At the r2SCAN meta-GGA level, rhombohedral Co3Ni2Al5 (space group R-3m) shows a formation energy of -0.6 eV/atom. At the MACE-MPA-0 (machine-learned potential) level, monoclinic PbSn4O9 (space group C2) (remark: doubtful: the cell is unstable against strain in DFT) shows a Voigt–Reuss–Hill shear modulus of 19.91 GPa, a Young's modulus E in the Hill approximation of 54.91 GPa, a Poisson's ratio (Voigt–Reuss–Hill average) of 0.379, a longitudinal wave speed c_L in a polycrystal of 4.093 km/s, a transverse elastic wave velocity in the polycrystal of 1.809 km/s and a θ_D from elastic constants of 240.7 K. At the r2SCAN meta-GGA level, Zr2Co2Pb (space group Cmmm) shows a formation energy of -0.3 eV/atom. According to r2SCAN with HSE06 band edges, fluorine on the oxygen site in monoclinic dibarium trisilicate (space group P21/c) (site 4e, (x, y, z) = (0.23, 0.23, 0.48), μ limit with the lowest defect E_form) has a defect formation enthalpy with the Fermi energy at midgap of -0.03 eV. At the r2SCAN meta-GGA level, monoclinic Sc2Pt3Zn2 (space group C2/m) shows a mean net atomic charge of Sc from Bader analysis of 1.68 e, a mean net atomic charge of Pt from Bader analysis of -1.30 e and a mean net atomic charge of Zn from Bader analysis of 0.27 e. At the HSE06+SOC level, electrons in monoclinic Mg3MoN4 (space group C2/m) shows a maximum PF/τ at 300 K with a Seebeck coefficient of at least 100 μV/K in magnitude of 5.9 ×10¹⁰ W/(m K² s). According to r2SCAN meta-GGA, orthorhombic Sc2MgIn3 (space group Cmmm) has a mean net atomic charge of Sc from Bader analysis of 1.31 e, a mean net atomic charge of Mg from Bader analysis of 1.36 e and a mean net atomic charge of In from Bader analysis of -1.32 e. At the r2SCAN+rVV10 level, a ScSe(100) (Fm-3m)/ZnCO3(10-14) (R-3c) stack (remark: this method failed a lab check: work of separation) shows a work of separation (WoS) of 0.74 J/m^2. According to r2SCAN meta-GGA, trigonal MgPtTeO6 (space group P-31c) (at a temperature of 300 K) has a phononic part of the thermal conductivity for heat flow along the crystallographic a axis of 23 W m-1 K-1, a κ_L,b of 23 W m-1 K-1 and a LTC along the c-axis of 5.8 W m-1 K-1. At the GW (G0W0 from PBEsol) level, the orthorhombic Mg2HgS3 (010) surface (space group Fdd2) (6.1-Å-thick slab) shows a calculated min. direct gap of 4.347 eV. At the r2SCAN meta-GGA level, mullite-type Bi2Al4O9 shows an electronic contribution to the dielectric constant of 3.95, a minimum optical phonon frequency at q = 0 of 62 1/cm and a highest zone-centre vibrational frequency including the LO shift of 949 1/cm. According to optB86b-vdW, rhombohedral Ca2IrB (space group R3m) has a formation energy of -0.4 eV/atom. According to r2SCAN meta-GGA, monoclinic Ag2PoS3 (space group Cc) has a main component V_zz of the EFG tensor at Po of -25.9 ×10²¹ V/m² and an EFG asymmetry (Po) of 0.29. At the r2SCAN meta-GGA level, monoclinic Zr5NbC5 (space group C2/m) shows a stiffness matrix element C46 of 3.9 GPa. At the r2SCAN+SOC level, holes in triclinic C6H12O14P2Zn (space group P-1) (remark: The holes are so heavy that they may hop rather than move in bands, which the calculation assumes) shows an absolute Seebeck coefficient S(T = 900 K) at doping level N = 1e+18 cm⁻³ of 796 uV/K, an absolute Seebeck coefficient S(T = 900 K) at doping level N = 1e+19 cm⁻³ of 598 uV/K, an absolute Seebeck coefficient S(T = 900 K) at doping level N = 1e+20 cm⁻³ of 399 uV/K and an absolute Seebeck coefficient S(T = 900 K) at doping level N = 1e+21 cm⁻³ of 196 uV/K. According to r2SCAN meta-GGA, monoclinic Y3RuGe3 (space group C2/m) has a R at λ = 450 nm of 45 %, a R at λ = 550 nm of 42 %, a R at λ = 633 nm of 40 % and a R at λ = 650 nm of 40 %. According to r2SCAN+SOC, orthorhombic CaCuScTe2Se (space group Cmcm) (remark: The undoped crystal's own electrons and holes change the coefficient by 10 μV/K or more up to 10¹⁸ per cm³ at 600 K and up to 10¹⁹ at 900 K, and the second set's often at heavier doping and lower temperature too. Those values hang on the gap, and on giving electrons and holes the same relaxation time. r2SCAN usually makes a gap too narrow. HSE06 gives these bands a gap of 0.84 eV) has a thermoelectric power of the undoped crystal parallel to the a axis at 300 K of 157 uV/K, a thermoelectric power of the undoped crystal parallel to the a axis at 600 K of 25 uV/K, a thermoelectric power of the undoped crystal parallel to the a axis at 900 K of -18 uV/K, a Seebeck coefficient S_b of the undoped material at 300 K of 127 uV/K, a Seebeck coefficient S_b of the undoped material at 600 K of 119 uV/K and a Seebeck coefficient S_b of the undoped material at 900 K of 138 uV/K. According to DFT (PBEsol), hexagonal BaMgAg (space group P-6m2) has a formation energy of -0.1 eV/atom. According to SevenNet-l3i5 (machine-learned potential), tetragonal FeRh2In (space group P4/mmm) (remark: doubtful: it relaxed to a cell whose proportions differ from the given one's by over 8%) has a lowest zone-center optical phonon frequency (negative if imaginary) of -37.96 1/cm. At the r2SCAN meta-GGA level, tetragonal ScTa2Al4 (space group I4/mmm) shows a main component V_zz of the EFG tensor at Sc of 1.21 ×10²¹ V/m², an EFG asymmetry (Sc) of 0.00, an absolute value of eQV_zz/h at the scandium nucleus of 6.44 MHz, a highest nuclear quadrupole resonance frequency of scandium of 1.38 MHz, a main component V_zz of the EFG tensor at Ta of -26.5 ×10²¹ V/m² and an EFG asymmetry (Ta) of 0.00. According to r2SCAN meta-GGA, rhombohedral ordered In0.4Ga0.2Al0.4P (space group R3m) has a lowest zone-center optical phonon frequency (negative if imaginary) of 46.05 1/cm, an isotropic average of the lattice thermal conductivity tensor at 300 K of 33.03 W m-1 K-1, a lattice thermal conductivity perpendicular to the c axis at 300 K of 40.05 W m-1 K-1, a κ_ph ∥ c at 300 K of 18.99 W m-1 K-1 and a mean phonon thermal conductivity κ_ph at 300 K, excluding phonon-isotope scattering of 33.40 W m-1 K-1. According to r2SCAN meta-GGA, hexagonal Ca3AuIn3Ge2 (space group P-62m) has a N(E_F) including spin-orbit coupling of 0.17 per eV per atom. According to r2SCAN+U+rVV10, V2B2N2(BF4)F3 (space group P312) has a modulus of elasticity in shear of 24 GPa and an E-modulus of 60 GPa. According to HISS+SOC, rhombohedral LiCaRuGa3 (space group R3m) (+0.75% isotropic strain within the (0001) plane) has a V/N of 18 Å3/atom. At the r2SCAN+rVV10 with HSE06 band edges level, PtSSe on WTeSe (remark: this method failed a lab check: barrier for holes) shows a VBO (WTeSe relative to PtSSe) of 0.611 eV. According to HSE06 hybrid DFT, monoclinic CsRbPdSe2 (space group C2/m) has a bulk modulus B_0 of 27 GPa. According to an independent-particle absorption spectrum (r2SCAN+rVV10, shifted to HSE06's gap), trigonal Ga6Sn2GeSe9 (space group P31m) has a calculated absorption onset offset E_onset − E_g of 0.42 eV, a Δn at 589 nm of 0.095 and a real refractive index (589 nm) of 3.07. According to r2SCAN meta-GGA, CsBaCaH3S (space group P4/nmm) has a theoretical density of 3.26 g/cc, a formation energy with respect to competing phases of 183 meV atom⁻¹ and a cohesion energy of 2.99 eV/atom. At the DFT (PBEsol) level, monoclinic RhCu5 (space group Pm) shows a density of electronic states g(E) within roughly 0.4 eV on either side of the Fermi level of 0.579 states/eV per atom. According to r2SCAN meta-GGA, monoclinic Mn2PtAu6 (space group C2/m) has a main component V_zz of the EFG tensor at Mn of -1.22 ×10²¹ V/m², an EFG asymmetry (Mn) of 0.76, an absolute value of eQV_zz/h at the manganese nucleus of 9.74 MHz and a highest nuclear quadrupole resonance frequency of manganese of 2.68 MHz. At the r2SCAN with HSE06 band edges level, chromium on the zirconium site in orthorhombic-I zirconium(IV) oxide (under the most favorable growth conditions for the defect) shows a defect formation enthalpy with the Fermi energy at midgap of 1.05 eV. According to r2SCAN meta-GGA, monoclinic dibismuth tetroxide (space group C2/c) has a unit cell dimension a of 12.42 Å, a cell length b of 5.164 Å, a c-axis length of 5.605 Å, a theoretical density of 9.336 g/cc, a mean NN distance of 2.109 Å and an angle β between the conventional lattice vectors a and c of 107.5 degrees. As measured, it has a = 12.367, b = 5.118, c = 5.567 Å (powder diffraction, on the paper's own axes).